According to r2SCAN+rVV10, orthorhombic strontium stannate (001)/cubic cadmium telluride (110) has a shortest film–substrate distance of 2.19 angstrom. At the r2SCAN level, chalcopyrite beryllium silicon nitride shows an electron Fröhlich coupling constant of 0.705, a binding energy of the electron polaron of 91 meV, an electron polaron mass of 0.41 m_e, a valence-band Fröhlich constant of 1.62, a hole polaron binding energy of 211 meV and a hole-polaron mass m_pol of 1.9 m_e. According to r2SCAN, Ca4AuBi [P21/m, no. 11] has a bulk resistivity times mean free path along the axis where the product is largest of 75.9 ×10⁻¹⁶ Ω m². At the r2SCAN level, PdPt3B2 [Pm, no. 6] shows a Vzz(Pd) of -5.84 ×10²¹ V/m², an EFG asymmetry (Pd) of 0.61, a size of the Pd NMR quadrupolar coupling CQ of 93.2 MHz and a highest Pd NQR frequency of 26.3 MHz. According to r2SCAN+rVV10, Ba4AsP2 [I-42d, no. 122] has an elastic stiffness C11 of 65.4 GPa, an elastic stiffness C12 of 20.5 GPa, an elastic stiffness C13 of 22.2 GPa, an elastic stiffness C33 of 67.9 GPa, an elastic stiffness C44 of 12.1 GPa and an elastic stiffness C66 of 9.0 GPa. According to r2SCAN+U+rVV10, RbBiCuBr6 [P1] has a convex hull distance ΔE_hull of 56 meV/atom, a D_calc of 4.46 g/cc and a formation enthalpy with spin-orbit coupling of -0.884 eV per atom. At the r2SCAN+rVV10 with HSE06 band edges level, a selenium-site vacancy in TeSe [P1, no. 1] (Wyckoff site 1a, x = 0.5, y = 0.23, z = 0.68) (remark: further charges may be stable) shows a FWHM at 300 K of the luminescence from hole capture by a centre of charge -2 of 0.16 eV. At the r2SCAN level, Ti5Pb [Cmmm, no. 65] shows a density of states within about 0.2 eV of the Fermi energy of 1.129 states/eV per atom. According to PBEsol+DMFT, Cr3PdN [Pm-3m, no. 221] has a largest screened d-shell local moment in the paramagnetic phase of 1.189 μB, a largest instantaneous d-electron local moment of 2.390 μB and a m*/m_band of 2.327. At the HSE06 level, EuFe2Cl8 [P2/c] shows a largest unsigned sphere-projected magnetic moment among europium sites of 6.83 μB, a largest unsigned sphere-projected magnetic moment among iron sites of 3.94 μB and a largest unsigned sphere-projected magnetic moment among chlorine sites of 0.15 μB. According to r2SCAN+U shifted to the HSE06 gap, Cs4Fe3F10 [Cmce, no. 64] has a direct optical absorption onset E_onset at 1 μm⁻¹ of 3.78 eV, a theoretical absorption threshold measured from the band-gap energy of 0.00 eV, a direct optical absorption onset E_onset at 10 μm⁻¹ of 8.03 eV, a linear absorption coefficient (direct transitions, 589 nm) of 0.00 per μm and an ideal solar cell efficiency for a 0.5 μm thick absorber with direct absorption only of 0.2 %. Experimentally, TiS2 (P-3m1) has a volume of 19.14 Å³/atom (diffraction). At the LDA level, 1T-TiS2 [P-3m1] shows a mean atomic volume of 17.2 Å^3/atom. At the r2SCAN level, alpha-AgSbS2 [C2/c] shows a r2SCAN electronic dielectric constant of 9.25. According to PBEsol, BiInTe2 [R3m, no. 160] has a D_calc of 7.25 g/cc, a signed distance to the hull of all other phases (positive above) of 44 meV/atom and an electronic DOS g(EF) of 0.04 per eV per atom. According to r2SCAN, lanthanum aluminum germanide (LaAlGe) [I41md, no. 109] has a bare conduction-electron plasma energy Ep of 1.52 eV, a lowest unscreened intraband plasma energy over electric-field directions of 1.30 eV, a lowest plasmon energy ħω_pl of 14.06 eV, a total solar absorptance of an opaque surface of 47 %, a fraction of daylight transmitted by a 10-nm-thick film of 32 % and a spectral extent of optical hyperbolicity of 0.00 eV. According to the study of doping limits (r2SCAN+rVV10, against HSE06's band edges), Mg4AlSbTe4 [I-4] has a p-type doping limit above the VBM of 1.26 eV, an n-type pinning energy below the CBM of 1.04 eV and a lower of the n-type and p-type doping limits of 1.04 eV.